Within r²SCAN, Co2ZnGa5 in No. 84 is found to have a log moment slope with log volume of 2.60 and a hydrostatic bulk modulus of 111 GPa.
Within r²SCAN, Ti2CuGa3 in Fmmm is found to have a states at the Fermi level per eV per atom of its element (Ti 3d) of 0.74, a states at the Fermi level per eV per atom of its element (Cu 3d) of 0.11, a states at the Fermi level per eV per atom of its element (Ga 4s) of 0.011 and a states at the Fermi level per eV per atom of its element (Ga 4p) of 0.090.
BiCdNpO6 in No. 163 was studied in r2SCAN shifted to the HSE06 gap, where its calculated onset above band gap equals 0.83 eV, its onset of direct absorption at 10 per μm equals 2.98 eV, its direct absorption at 589 nm equals 0.35 per μm and its efficiency of an ideal solar cell 0.5 μm thick by direct absorption equals 8.4 %.
Within r2SCAN+U, CuNiO2 in No. 12 is found to have a net magnetic moment of 0.00 μB/atom.
Within r2SCAN+U+rVV10, MnScInBr6 in P312 is found to have a bulk modulus of 20 GPa.
CaLa2Ru in No. 11 was studied in r²SCAN, where its mean Bader basin volume (Ca) equals 40.8 Å³, its mean Bader basin volume (La) equals 34.3 Å³ and its mean Bader basin volume (Ru) equals 27.4 Å³.
Within r2SCAN+D4, Y2SiI2 in No. 166 is found to have a shear modulus of 15 GPa and a Young's modulus of 37 GPa.
F on O's site next to a vacancy of Ga in β-Ga2O3 in C2/m was studied in r²SCAN (remark: v_Ga can rearrange into a lower defect), where its binding energy (positive if they attract) (F_O(+1) + v_Ga(0) → F_O–v_Ga(+1)) equals 1.04 eV, its binding energy (positive if they attract) (F_O(+1) + v_Ga(-1) → F_O–v_Ga(0)) equals 1.32 eV and its binding energy (positive if they attract) (F_O(+1) + v_Ga(-3) → F_O–v_Ga(-2)) equals 2.12 eV.
Within r2SCAN+rVV10, bcc W (110) on orthorhombic ZrPtGe (100), coincidence cell 2 is found to have a work of separation of 4.18 J/m², a shortest distance across of 2.71 Å and a contact potential of 1.38 eV.
Measurements on unstrained FeB (Pnma) find a volume of 8.23 Å³/atom (300 K, diffraction). iron monoboride (FeB) in No. 187 (+0.75% axial strain in the [1-100] direction) was studied in r²SCAN, where its volume equals 8.1 Å³/atom.
Hf4Fe3Ni in No. 47 was studied in r²SCAN, where its resistivity times mean free path along worst axis equals 16.4 ×10⁻¹⁶ Ω m² and its spin polarisation of current equals 36 %.
orthorhombic Ag2BaSnS4 (001) covered by monoclinic Pt5Se4 (001) was studied in r2SCAN+rVV10 with HSE06 band edges (remark: this method failed a lab check: a barrier's change between two metals on one substrate), where its electron barrier equals 0.89 eV and its hole barrier equals 0.43 eV.
NbSi3CGe3 in No. 38 was studied in mBEEF, where its volume equals 15.3 Å³/atom.
CrBON in No. 26 was studied in r²SCAN, where its vibrational free energy (50 K) equals 101 meV/atom, its vibrational free energy (100 K) equals 101 meV/atom, its vibrational free energy (200 K) equals 97 meV/atom, its vibrational free energy (298 K) equals 88 meV/atom, its vibrational free energy (600 K) equals 32 meV/atom and its vibrational free energy (1000 K) equals -92 meV/atom.
monoclinic nickel diphosphide was studied in r2SCAN+rVV10, where its bulk modulus equals 123 GPa.
Within HSE06, Zn4Se3S in R3m is found to have a calculated least direct gap of 2.48 eV, a calculated band gap with spin-orbit coupling of 2.34 eV and a calculated least direct gap with spin-orbit coupling of 2.34 eV.